Crystal & Symmetry & Case & Functional & Calculated electronic band gap [eV] & experiment \\
\hline
rhombohedral PbZr4S8 & R-3m & - & HSE06 hybrid DFT & 0.0 & - \\
monoclinic Sr5CaO6 & C2/m & - & GW (G0W0 from r2SCAN) & 5.7 & - \\
tetragonal La2MoO5 & P4/m & - & HSE06 hybrid DFT & 1.4 & - \\
stannite Ag2CdGeSe4 & I-42m & - & r2SCAN+rVV10 & 0.3 & - \\
tetragonal Zn2Si15P2S & P-4m2 & - & HSE06 hybrid DFT & 0.8 & - \\
CuZn3Ga & Cmcm & (100) surface, 6.4 Å film & DFT-LDA & 0.0 & - \\
tetragonal Ca2Zn5Al2 & P4/mmm & with the lattice vectors of Ca2Ag5Al2 & HSE06 hybrid DFT & 0.0 & - \\
Bi2O3 & Pbcn & (010) surface, 7.8 Å film & DFT (PBEsol) & 2.5 & bulk Bi2O3 (phase not stated): band gap = 2.8 eV (300 K, direct) \\
InGa2AlSb4 & C2 & - & r2SCAN meta-GGA & 0.7 & - \\
RbNaTiBr6 & P312 & - & HSE06 hybrid DFT & 2.9 & - \\
monoclinic Ir2VTe6 & C2/m & - & HSE06 hybrid DFT & 0.1 & - \\
MgNi7Hf4O16 & R-3m & - & HSE06 hybrid DFT & 4.4 & - \\
orthorhombic Ag14AuAl & Amm2 & - & r2SCAN meta-GGA & 0.0 & - \\
orthorhombic HfAsTe & Immm & - & HSE06 hybrid DFT & 0.0 & - \\
orthorhombic Ba2AgSb3 & Fmmm & - & HSE06 hybrid DFT & 0.0 & - \\
Nb2Co3Al3 & P4mm & - & HSE06 hybrid DFT & 0.0 & - \\
cubic MgZrCo4 & F-43m & - & r2SCAN meta-GGA & 0.0 & - \\
Rb3BrClF & P21/m & - & HSE06 hybrid DFT & 5.9 & - \\
Rb2LaPuSe4 & P2/m & - & HSE06 hybrid DFT & 2.1 & - \\
trigonal manganese disulphide & P-3m1 & - & HSE06 hybrid DFT & 0.8 & MnS2 (Pa-3): band gap = 2.0 eV (approximate value quoted from Zhou et al.) \\
orthorhombic TiV2Ta3Ge3 & Amm2 & - & MS1 & 0.0 & - \\
tetragonal K2CdSnS4 & I-4 & - & HISS+SOC & 3.4 & K2CdSnS4 (monoclinic): band gap = 2.2 eV \\
tetragonal Cu2MgGeSe4 & I-4 & - & HSE06 hybrid DFT & 1.3 & - \\
tetragonal RuRh2Pt & I-4m2 & uniaxial [001] strain of +1.5%, laterally clamped & HSE06 hybrid DFT & 0.0 & - \\
rhombohedral BiNiSc2O6 & R3 & - & HSE06 hybrid DFT & 1.1 & - \\
ZrMo2Mn9 & Cm & - & r2SCAN meta-GGA & 0.0 & - \\
rhombohedral Ti3RuTe6 & R-3 & - & HSE06 hybrid DFT & 0.0 & - \\
monoclinic dipotassium hexabromoosmate & C2/m & - & HSE12 & 1.8 & - \\
trigonal Hf3Zr2NbN6 & P3m1 & - & SOGGA11 & 0.0 & - \\
orthorhombic La2ZrO5 & Pnma & - & HSE06 hybrid DFT & 5.2 & - \\
W2AlInSe8 & Cm & - & optB88-vdW & 0.0 & - \\
hexagonal ordered GaTe0.25Se0.75 & P63mc & uniaxial [1-100] strain of +1.5%, laterally clamped & DFT-LDA & 0.3 & - \\